Calculated properties

[GW (G0W0 from r2SCAN)] HfSeS [P3m1]: calculated band gap = 1.80 eV
[Boltzmann equation in r2SCAN] Cs2Cu2TiSe4 [P42/mcm]: off-diagonal share of the lattice thermal conductivity at 300 K from r2SCAN Boltzmann transport = 7.00 %, lattice thermal conductivity anisotropy ratio κ_max/κ_min at 300 K (BTE, r2SCAN) = 1.58, lowest principal lattice thermal conductivity at 300 K from the phonon Boltzmann equation with r2SCAN force constants = 1.02 W/(m·K), average phonon linewidth-to-frequency ratio at 300 K from the Boltzmann transport equation with r2SCAN = 2.40 %, isotropic average of the lattice thermal conductivity at 300 K at the r2SCAN level = 1.42 W/(m·K)
[r2SCAN+rVV10] Ca4NS [P2/m]: energy above hull (E_hull) = 88 meV per atom, cohesive energy (E_coh) = 3.99 eV/atom, density = 2.13 g/cm^3
[PBEsol+DMFT at 600 K with a fixed double counting] Sc3Co3Ge2As [P-62m], double counting: fixed, kelvin: 600: smaller of the magnetic-ion shares of the valence and conduction band edge states in DMFT, taken as 0 when no gap exists or a wide band sets it = 0.00 %
[r2SCAN] Mo-Mn-Co compound MoMnCo4 [F-43m]: spontaneous magnetization = 1.50 T, spin polarization at EF = -15 %
[r2SCAN with HSE06 band edges] barium lanthanum platinum oxide (BaLa2PtO5) [P4/mbm], Ba-on-La antisite defect (Ba_La) (remark: further charges may be stable): ZPL position for electron capture by a center of charge 0 = 3.09 eV, relaxation energy for electron capture in charge state 0 = 0.66 eV, average vibrational quantum for electron capture by a centre of charge 0 = 70 meV, lower bound on the electron–phonon coupling strength (Huang–Rhys S) for electron capture at defect charge 0 = 9.4, classical energy barrier to non-radiative electron capture by the defect in charge state 0 = 2.26 eV, emission peak energy for radiative electron capture in charge state 0 = 2.44 eV
[r2SCAN] double perovskite NaNd2IrO6: shortest Ir–O bond length = 1.93 Å, shortest Na–O bond length = 2.23 Å, shortest Nd–O bond length = 2.33 Å
[r2SCAN] lutetium copper oxide (Lu3CuO6) [P-1]: mean on-site force constant Φii of Lu = 240 N/m, mean on-site force constant Φii of Cu = 380 N/m, mean on-site force constant Φii of O = 195 N/m
[r2SCAN+U] FeTiO3 [Cmcm]: calculated band gap = 1.92 eV
[r2SCAN+U] Sr2YMn2AlO7 [Ima2]: magnetization M = 0.00 μB/atom
[r2SCAN+rVV10] In-Pb-Bi compound In4PbBi3 [I4/mcm] (remark: metallic, and in good metals electrons carry most of the heat): bulk-to-shear modulus ratio = 3.97, speed of sound (longitudinal) = 2.58 km/s, shear-wave speed cs = 1.12 km/s, average sound velocity = 1.26 km/s, θD = 122 K, amorphous limit of the lattice thermal conductivity = 0.28 W/(m·K)
[MVS] palladium gold tin antimonide (PdAu2Sn2Sb2) [C2/m]: electronic DOS in a window of about ±0.2 eV centered on the Fermi energy = 0.393 states/eV per atom
[PBEsol+DMFT] manganese aluminum silicide (Mn2AlSi) [P4/mmm], (110) facet, 8.1 Å thick layer: highest long-lived on-site d-electron moment in the paramagnetic (PM) phase = 2.620 Bohr magnetons, largest instantaneous d-electron local moment = 3.009 Bohr magnetons
[r2SCAN] Sr-Cu-Ga-Al compound SrCu2GaAl [Imm2]: Sr-4d N(EF) per eV per Sr atom = 0.56, Cu-3d N(EF) per eV per Cu atom = 0.10, Ga-4s N(EF) per eV per Ga atom = 0.040, Ga-4p N(EF) per eV per Ga atom = 0.57, Al-3p N(EF) per eV per Al atom = 0.35
[r2SCAN+rVV10] CsLiSbCl6 [P312]: splitting between the top valence band and the next same-spin band = 1.64 eV
[r2SCAN] La2CoPt [Amm2]: calculated band gap in the presence of spin-orbit coupling = 0.00 eV
[PBEsol] niobium gallium nitride (Nb3GaN) [Cmcm]: volume = 14.2 Å³ per atom
[r2SCAN+rVV10] C5H6N3Br [P-1]: bulk-to-shear modulus ratio = 2.52, speed of sound (longitudinal) = 2.92 km/s, shear-wave speed cs = 1.49 km/s, average sound velocity = 1.67 km/s, θD = 225 K, amorphous limit of the lattice thermal conductivity = 0.67 W/(m·K)
[LDA] Ba3Ga2Ge2 [Immm], +2.4% biaxial strain in the (001) plane, other dimensions held: electronic DOS in a window of about ±0.2 eV centered on the Fermi energy = 0.346 states/eV per atom
[r2SCAN] RhPdCu6 [P4/mmm], neutral Cu vacancy (next to 8 Cu and 4 Rh), 32-atom cell, from the pure elements: defect formation energy = 1.52 eV
[HSE06] Ag3(PF6)Br2 [C2/m]: calculated minimum direct energy gap = 3.20 eV, calculated band gap in the presence of spin-orbit coupling = 3.18 eV
[r2SCAN] La-Mg-Cu-Ga compound LaMgCuGa [F-43m]: B0 = 62 GPa
[PBEsol ΔSCF, scaled to measurement] lithium barium aluminum nitride (LiBaAl3N4) [P-1]: estimated E_abs (Ce³⁺, lowest 4f→5d) = 2.48 eV
[r2SCAN+rVV10] thallium tin sulfide (Tl2SnS3) [C2/m], recoil-free γ-ray resonance absorption by tin-119: Sn isomer shift δ (vs. CaSnO3 or SnO2) = 1.35 mm/s, Sn quadrupole splitting = 0.71 mm/s, zz component of the Sn electric-field-gradient tensor in its principal axis system = -7.47 ×10²¹ V/m², EFG asymmetry parameter η at the Sn site = 0.95
[r2SCAN] BaPb2IF5 [P4/nmm]: wavenumber of the highest-lying longitudinal polar phonon = 373 cm^-1
[r2SCAN+rVV10 shifted to the HSE06 gap] rubidium potassium gallium antimonide (Rb2KGaSb2) [Ibam]: calculated optical absorption onset relative to Eg = 0.13 eV, direct absorption onset at α = 10 μm⁻¹ = 1.75 eV, coefficient of direct absorption for 589 nm light = 13 per μm, η_max of an ideal 0.5 μm thick solar cell (direct transitions only) = 29.3 %
[r2SCAN] CaIrGa6 [P4/mmm]: reflectance dip wavelength = 480 nm, minimum reflectance of the dip = 51 %
[PBEsol] potassium silver zirconium selenide (KAg3ZrSe4) [P-43m], Se-site Br (Br_Se), 1 of 16 replaced: calculated largest energy gap near the Fermi level = 0.988 eV, calculated E_gap (HOMO-LUMO) = 0.000 eV
[r2SCAN] In5AlP5Sb [Pmm2], +2% uniaxial strain along [100]: lattice parameter a = 4.282 Å, unit-cell edge length b = 4.198 Å, cell length c = 17.60 Å, density = 4.608 g/cm^3, nearest-neighbor distance averaged over all atoms = 2.549 Å, shortest bond length from Al to its first coordination sphere = 2.425 Å
[SCAN] cadmium manganese sulfide (CdMnS2) [Cm], +1% isotropic strain within the (100) plane (remark: doubtful): directional harmonic mean hole mass ⟨1/mh*⟩⁻¹ = 0.646 m_0
[HSE06] InSiO3 (10-10) [P-31m], top layer 2 O, then Si, from the bulk band edges: surface ionization energy = 8.28 eV
[r2SCAN] zirconium titanium tantalum nitride (ZrTi2TaN4) [P2/m]: imaginary part of the interband dielectric function at 0.5 eV = 62, imaginary part of the interband dielectric function at 0.75 eV = 16, imaginary part of the interband dielectric function at 1 eV = 8.0, imaginary part of the interband dielectric function at 1.25 eV = 5.4, imaginary part of the interband dielectric function at 1.5 eV = 4.4, imaginary part of the interband dielectric function at 2 eV = 2.5